- amorphous SiB$_{0.186}$C$_{0.243}$ (ρ = 2.314 g/cm³): r2SCAN+rVV10 (remark: a learned potential made the glass; this method failed its lab check; its conductivities tend to be low) Allen-Feldman thermal conductivity at 100 K 0.419 W/mK, Allen-Feldman thermal conductivity at 150 K 0.578 W/mK, Allen-Feldman thermal conductivity at 200 K 0.673 W/mK, Allen-Feldman thermal conductivity at 250 K 0.730 W/mK, Allen-Feldman thermal conductivity at 400 K 0.807 W/mK, Allen-Feldman thermal conductivity at 500 K 0.828 W/mK
- InAlP2 (P-4m2), at 0.5 GPa: r²SCAN frequency of the lowest Γ-point optical mode (negative values denote imaginary frequencies) 63.33 1/cm
- CaZn$_{3}$Ge (P4mm): HSE06 cell volume per atom 19.2 A^3/atom
- Na$_{3}$P (0001) [P6$_{3}$/mmc] covered by BiNbO$_{4}$ (010) [Pnna]: r2SCAN+rVV10 with HSE06 band edges hole barrier from the film into the substrate -2.10 eV
- YInS$_{2}$ (R3m): r2SCAN+rVV10 elastic constant C$_{11}$ 80.0 GPa, elastic constant C$_{12}$ 27.0 GPa, elastic constant C$_{13}$ 24.7 GPa, elastic constant C$_{33}$ 83.1 GPa, elastic constant C$_{44}$ 14.9 GPa, elastic constant C$_{14}$ -2.0 GPa
- Zr3Rh3Zn2 (P63/mcm): r²SCAN electric field gradient V$_{zz}$ at Zn 0.56 ×10²¹ V/m², (V$_{xx}$ − V$_{yy}$)/V$_{zz}$ at the Zn site 0.00, magnitude of the Zn quadrupole coupling constant 1.65 MHz, highest-frequency Zn NQR line 0.495 MHz
- CdIn$_{2}$S$_{4}$ (I$\bar{4}$2m): r²SCAN frequency of the lowest Γ-point optical mode (negative values denote imaginary frequencies) 67.51 1/cm, average electronic part of the relative permittivity 5.412, direction-averaged n(0) 2.326; vs lab value: CdIn2S4 (Fd-3m): electronic permittivity 6.5, refractive index 2.55
- HgBiAs (P3m1), (11$\bar{2}$0)-oriented surface, d$_{slab}$ = 8.2 Å: HSE06 calculated bandgap energy 1.12 eV
- SrAgZn (Imm2): r²SCAN 4d orbital population per Ag atom (occupied states) 9.9, occupied Ag 4d band center relative to the Fermi level -5.06 eV, 3d orbital population per Zn atom (occupied states) 10, occupied Zn 3d band center relative to the Fermi level -7.42 eV
- CoPd, slab cut parallel to the (0001) plane, slab thickness ca. 8 Å, Miller indices {111} in the underlying cubic lattice, Ag substitution at the outermost Pd positions: HSE06 density of states within about 0.2 eV of the Fermi energy 0.312 states/eV per atom, spin polarization near the Fermi level -27.32 %, largest single-site spin moment (m$_{max}$) 2.060 μB
- Ca$_{2}$P (Fm$\bar{3}$m): r2SCAN+rVV10 ΔE$_{f}$ -1.08 eV per atom
- Ag$_{2}$BiScS$_{4}$ (P2/m), positive charge carriers (holes): r2SCAN + SOC (remark: The undoped crystal's own electrons and holes change the coefficient by 10 μV/K or more up to 10¹⁸ per cm³ at 900 K, and the second set's often at heavier doping and lower temperature too. Those values hang on the gap, and on giving electrons and holes the same relaxation time. r2SCAN usually makes a gap too narrow. HSE06 gives these bands a gap of 1.15 eV) highest power factor normalised by the relaxation time at 300 K with a Seebeck coefficient of magnitude no less than 100 microvolts per K 22 ×10¹⁰ W/(m K² s)
- Ba$_{5}$Sb$_{3}$F (I4/mcm): HSE06 + SOC intrinsic σ/τ at 600 K 0.00037 ×10¹⁸ per Ω m s, intrinsic σ/τ at 900 K 0.016 ×10¹⁸ per Ω m s
- ZrPt$_{3}$ (Pm$\bar{3}$m), same cell size and shape as LaPt$_{3}$: AM05 density of states within about 0.2 eV of the Fermi energy 0.304 states/eV per atom, average band velocity magnitude at E$_{F}$ 2.548 10⁵ m/s
- TiMnFePt (F$\bar{4}$3m), neutral Mn vacancy, 32-atom supercell, referenced to the pure elements: r²SCAN (remark: doubtful: it includes the strain energy of another functional's geometry) formation energy E$_{f}$ 2.36 eV
- BaFeNpO$_{5}$ (C2/c): r2SCAN+U magnitude of the spin contribution to the iron magnetic moment in the presence of SOC 3.32 μB, magnitude of the spin contribution to the neptunium magnetic moment in the presence of SOC 0.99 μB, net μ$_{spin}$ (SOC) 4.94 μB per formula unit
- Sc$_{12}$Co$_{6}$Bi (Im$\bar{3}$): r²SCAN 6p orbital population per Bi atom (occupied states) 4.1, occupied Bi 6p band center relative to the Fermi level -3.29 eV
- Ca$_{5}$InAl$_{5}$ (P$\bar{6}$m2): r²SCAN average interband dielectric loss factor ε″ over the 800–2500 nm band 37
- Ba$_{2}$Rh$_{3}$PtSb$_{4}$ (P$\bar{4}$m2): r²SCAN unscreened Drude plasma energy 4.03 eV, minimum Drude plasma frequency over polarization directions 2.45 eV, ħω of the lowest plasmon 12.64 eV, −ε′/ε″ (633 nm) 0.13, α$_{s}$ (opaque sample) 44 %, T$_{vis}$ of a 10 nm film 44 %
- C$_{4}$H$_{7}$ClN$_{2}$Na$_{2}$O$_{4}$S (Imma): r2SCAN+rVV10 elastic constant C$_{44}$ 18.8 GPa, elastic constant C$_{55}$ 9.4 GPa, elastic constant C$_{66}$ 4.1 GPa
- BaNdAgS$_{3}$ (Cmcm): r2SCAN+rVV10 E(VB) − E(VB−1) 0.00 eV
- HfPt$_{2}$Zn (P4/mmm): PBEsol single-crystal elastic constant C33 298.4 GPa, single-crystal elastic constant C44 59.08 GPa, intraband plasma frequency ω$_{p}$ (isotropic average) 4.976 eV, Drude ħω_p (ab-plane component) 2.703 eV, Drude plasma energy ħω_p along the c axis 7.724 eV, product of resistivity and electron mean free path, averaged over directions 11.89 10⁻¹⁶ Ω m²
- KSr$_{7}$Ti$_{5}$V$_{3}$N$_{16}$ (P4mm), double counting: fixed, bands: r2scan, kelvin: 600: r2SCAN+DMFT at 600 K with a fixed double counting, paramagnetic energy gap from paramagnetic DMFT 0.0 eV, maximum persistent local magnetic moment along one axis in the paramagnetic state (DMFT) 0.63 μB, maximum DMFT instantaneous local moment √⟨m_z²⟩ 1.67 μB
- cubic ReO$_{3}$: linear response in PBEsol electron-phonon coupling constant 0.19
- NbIrCo$_{2}$ (Amm2): PBEsol+DMFT long-time d-shell moment in the paramagnet (maximum over sites) 0.324 μB, max. instantaneous d moment 1.724 μB, quasi-particle mass in units of the bare band mass 1.492
- Ta2Se (P4/nmm), -1.6% uniaxial strain along [110]: HSE06+D3(BJ) density of states within about 0.2 eV of the Fermi energy 0.393 states/eV per atom, strain energy 4.952 meV atom⁻¹, uniaxial normal stress (compression negative) -5.886 GPa
- M'-YTaO4 (P2/c): r²SCAN Pugh ratio (K/G) 2.05, longitudinal wave speed c$_{L}$ 5.86 km/s, sound velocity v$_{T}$ (shear mode) 3.18 km/s, average sound velocity 3.55 km/s, Debye temperature T$_{D}$ 459 K, glass limit of κ$_{lat}$ 1.3 W/mK; vs lab value: YTaO4 (C2/c): mean speed of sound 2.948 km/s (polycrystal, ultrasonic pulse echo)
- amorphous Si-Sc-O (cation ratio Si:Sc = 92:8): a learned potential density ρ 2.262 g/cc, number density (ρ$_{N}$) 66.313 atoms/nm³, mean cation co-ordination number 4.067
- CdInPuCl$_{6}$ (P$\bar{3}$1c): r2SCAN+rVV10 magnetization M 0.56 Bohr magnetons per atom
- C$_{12}$H$_{8}$N$_{2}$O$_{4}$Se (C2/c): r2SCAN+rVV10 shifted to the HSE06 gap calculated absorption threshold measured from the band-gap energy 0.00 eV, direct absorption onset at α = 10 μm⁻¹ 2.55 eV, α$_{dir}$(589 nm) 0.00 per μm, photovoltaic efficiency limit of a 0.5 μm film from direct optical transitions 12.3 %
- CaAsP (Pm): r²SCAN average second-order on-site IFC of Ca atoms 77 N/m, average second-order on-site IFC of As atoms 127 N/m, average second-order on-site IFC of P atoms 119 N/m
- rhombohedral FeF$_{3}$, (01$\bar{1}$2)-oriented surface, top layer half a plane of F, then F and Fe, from the bulk band edges: r2SCAN+U surface electron affinity 6.66 eV